{"formula": "Fe5 Mo1 V6", "sg": "Immm, #71", "xc": "r2SCAN", "formation energy from the elements [eV/atom]": -0.06}
{"formula": "Au1 Cu2 Ge1 S4", "sg": "I-42m, #121", "xc": "r2SCAN", "remark": "metallic, and in good metals electrons carry most of the heat", "K/G": 3.25, "speed of longitudinal sound waves [km/s]": 4.54, "sound velocity v_T (shear mode) [km/s]": 2.12, "Debye-averaged speed of sound [km/s]": 2.39, "T_Debye [K]": 266, "minimal lattice thermal conductivity (k_min) [W/(m K)]": 0.68}
{"formula": "Ag2 Mn1 S6 Ti2", "sg": "P-31m, #162", "xc": "r2SCAN", "average volume per atom [Å³ per atom]": 19.1}
{"formula": "Mg6PdTe35O78", "sg": "P1", "xc": "HSE06", "bandgap calculated with spin–orbit coupling (SOC) [eV]": 1.29}
{"formula": "cubic AgCl (100)/zinc-blende BeTe (100) junction, coincidence cell 2", "xc": "r2SCAN+rVV10", "interface separation energy [J/m^2]": 1.12, "closest atomic contact across the interface [angstrom]": 2.14, "interfacial dipole [eV]": -1.94}
{"formula": "CaMnFeP2", "sg": "I-4m2", "xc": "r2SCAN", "closest Fe–P contact distance [angstrom]": 2.32, "closest Mn–P contact distance [angstrom]": 2.32, "closest Ca–P contact distance [angstrom]": 3.13}
{"formula": "Ho1 Se2", "sg": "P4/nmm, #129", "xc": "r2SCAN", "average Bader volume per Ho atom [Å³]": 15.4, "average Bader volume per Se atom [Å³]": 26.0}
{"formula": "H1 N1 Na1 O2 P1", "sg": "R-3, #148", "xc": "HSE06", "calculated E_g (direct) [eV]": 6.96}
{"formula": "Cu1 Ni8 Sc3", "sg": "R3m, #160", "xc": "r2SCAN", "net magnetization [Bohr magnetons per atom]": 0.00}
{"formula": "Cu3 Ru1 Sc4", "sg": "P4/mmm, #123", "xc": "r2SCAN", "L* value": 72, "redness (a*)": -3, "yellowness (b*)": 8, "C* (CIELAB color)": 8}
{"formula": "Ca1 Ga6 Se10", "sg": "C2, #5", "xc": "r2SCAN+rVV10", "mean Bader charge on calcium atoms [e]": 1.51, "mean Bader charge on gallium atoms [e]": 1.05, "mean Bader charge on selenium atoms [e]": -0.78}
{"formula": "rock-salt LaN", "sg": "Fm-3m", "xc": "r2SCAN", "G [GPa]": 71.9, "Young's modulus of elasticity [GPa]": 183, "Poisson ratio (ν)": 0.27, "mass per unit volume [g/cc]": 6.80, "B [GPa]": 132, "elastic anisotropy (universal index)": 0.01, "expt.": "density = 6.73 g/cm³ (cubic, 298 K), bulk modulus = 135 GPa (rocksalt (B1), powder, 300 K, high-pressure XRD)"}
{"formula": "C15b YMgNi4", "xc": "r2SCAN", "remark": "metallic, and in good metals electrons carry most of the heat", "K/G": 2.13, "speed of longitudinal sound waves [km/s]": 5.62, "sound velocity v_T (shear mode) [km/s]": 3.02, "Debye-averaged speed of sound [km/s]": 3.37, "T_Debye [K]": 417, "minimal lattice thermal conductivity (k_min) [W/(m K)]": 1.1}
{"formula": "As4 Be1 Ge2 Zn1", "sg": "I-4, #82", "case": "Al substituting for Zn (Al_Zn)", "xc": "HSE06", "(0/1+) defect level above the top of the valence band [eV]": 1.28, "(0/1+) defect level below the bottom of the conduction band [eV]": 0.02}
{"formula": "Cd2 Hg2 Te5 Zn1", "sg": "Imm2, #44", "xc": "Stillinger-Weber (force field)", "lowest ω_opt(Γ) (< 0 if imaginary) [1/cm]": 32.56}
{"formula": "Cd1 Co1 La4", "sg": "F-43m, #216", "xc": "r2SCAN", "average Bader volume per La atom [Å³]": 28.9, "average Bader volume per Co atom [Å³]": 24.7, "average Bader volume per Cd atom [Å³]": 32.1}
{"formula": "Ca2 Cu4 P1 Si3", "sg": "P4mm, #99", "xc": "r2SCAN", "elastic constant C11 [GPa]": 188, "elastic constant C12 [GPa]": 40.0, "elastic constant C13 [GPa]": 66.7, "elastic constant C33 [GPa]": 194, "elastic constant C44 [GPa]": 74.9, "elastic constant C66 [GPa]": 49.7}
{"formula": "As2 Y3", "sg": "R-3m, #166", "xc": "r2SCAN+rVV10", "calculated bandgap [eV]": 0.00}
{"formula": "Ba1 Ga2 Ge15 In6 Sr3", "sg": "R3, #146", "xc": "r2SCAN", "mass per unit volume [g/cc]": 5.52, "formation energy with respect to competing phases [meV per atom]": 36, "atomisation energy per atom [eV/atom]": 3.46}
{"formula": "Cu1 Mg3 Rh1", "sg": "Cmcm, #63", "xc": "r2SCAN", "unscreened Drude plasma energy [eV]": 5.75, "lowest of the three principal unscreened plasma energies [eV]": 4.68, "lowest plasmon energy [eV]": 12.87, "−Re(ε)/Im(ε) at a wavelength of 633 nm": 0.56, "opaque-surface solar absorptance α_sol [%]": 30, "visible transmittance T_vis at a film thickness of 10 nm [%]": 33}
{"formula": "La2 Mg4 Ni1 Rh1", "sg": "Amm2, #38", "xc": "r2SCAN", "abs. cross section per particle volume (small sphere in water, 400–700 nm) [μm²/μm³]": 18, "abs. cross section per particle volume (small sphere in water, 700–1350 nm) [μm²/μm³]": 5.8}
{"formula": "Mo4 Nb2 Ta3", "sg": "P-3m1, #164", "xc": "MACE-MPA-0 (machine-learned potential)", "bulk elastic modulus [GPa]": 256}
{"formula": "As4 S1 Y5", "sg": "Immm, #71", "xc": "r2SCAN", "remark": "metallic, and in good metals electrons carry most of the heat", "K/G": 1.43, "speed of longitudinal sound waves [km/s]": 5.51, "sound velocity v_T (shear mode) [km/s]": 3.31, "Debye-averaged speed of sound [km/s]": 3.66, "T_Debye [K]": 378, "minimal lattice thermal conductivity (k_min) [W/(m K)]": 0.81}
{"formula": "Al1 B2 P4 Sb1", "sg": "P3m1, #156", "xc": "PET-MAD-S 1.6 (machine-learned potential)", "average volume per atom [Å³ per atom]": 17.4}